{"formula": "tetragonal Ti12CuGa3 intermetallic", "sg": "P4/mmm", "xc": "r2SCAN meta-GGA", "Ga 4p orbital occupancy per atom": 2.8, "centroid of the occupied Ga 4p PDOS (EF = 0) [eV]": -2.60}
{"formula": "tetragonal barium tungsten molybdenum oxide (Ba2WMoO8)", "sg": "I-4", "xc": "vdW-DF-cx+U", "remark": "doubtful", "hole effective mass (harmonic mean over directions) [m_e]": 3.042}
{"formula": "LiAgPo", "sg": "F-43m", "xc": "r²SCAN+rVV10", "density of states at the Fermi level with spin-orbit coupling [per eV per atom]": 0.004}
{"formula": "monoclinic potassium thallium fluoride (K2TlF3)", "sg": "C2/m", "xc": "r2SCAN meta-GGA", "density-of-states mass of conduction electrons [m_e]": 1.9, "effective DOS Nc (T = 300 K) [cm⁻³]": 6.4e+19, "energy offset of the second conduction band from the first [eV]": 1.11, "effective mass of holes [m_e]": 3.9, "mh* (DOS) [m_e]": 6.3, "valence band effective density of states Nv at 300 K [cm⁻³]": 3.9e+20}
{"formula": "L10 VRh", "xc": "DFT (PBEsol)", "formation enthalpy [eV per atom]": -0.37}
{"formula": "monoclinic SrTi(PO4)2", "sg": "C2/c", "xc": "r2SCAN meta-GGA", "elastic stiffness C46 [GPa]": 10.4}
{"formula": "wurtzite gallium nitride", "case": "silicon–hydrogen complex (Si_Ga–H_i)", "xc": "HSE06 hybrid DFT", "Eb (isolated defects minus complex) for Fermi energy at the valence band edge [eV]": -0.36, "Eb (isolated defects minus complex) for Fermi energy at mid-gap [eV]": -0.36, "Eb (isolated defects minus complex) for Fermi energy at the conduction band edge [eV]": 0.67, "Eb (isolated defects minus complex) for neutral defects [eV]": 1.40}
{"formula": "Cu2SiS3", "sg": "Cmc21", "lab value": "Cu2SiS3 (Cc): band gap 2.56 eV (powder)", "xc": "HSE06 hybrid DFT", "computed direct gap Eg^dir [eV]": 2.65}
{"formula": "hexagonal scandium copper silicide (ScCuSi)", "sg": "P63mc", "xc": "r2SCAN meta-GGA", "interband imaginary permittivity ε″ at 3 eV": 12, "interband imaginary permittivity ε″ at 5 eV": 10}
{"formula": "rhombohedral sodium magnesium mercury fluoride (Na2MgHgF6)", "sg": "R3", "case": "R3 chemical order, 46% hetero-pairs", "xc": "DFT (PBEsol)", "E_rel (reference: R3 ordering, 100% unlike pairs) [meV atom⁻¹]": 12.71}
{"formula": "Cd(10-10) (P63/mmc)/TiS3(001) (P21/m) interface", "xc": "r²SCAN+rVV10", "smallest cross-interface atomic separation [Å]": 3.00, "interface dipole [eV]": -0.90}
{"formula": "tetragonal zirconium aluminum tin antimonide (Zr10AlSnSb4)", "sg": "I422", "xc": "r2SCAN meta-GGA", "dip position in the reflection spectrum [nm]": 430, "reflectance at the local minimum of the reflection spectrum [%]": 39}